Ta
First ionization energy: 728 kJ/mol

Yb
First ionization energy: 603 kJ/mol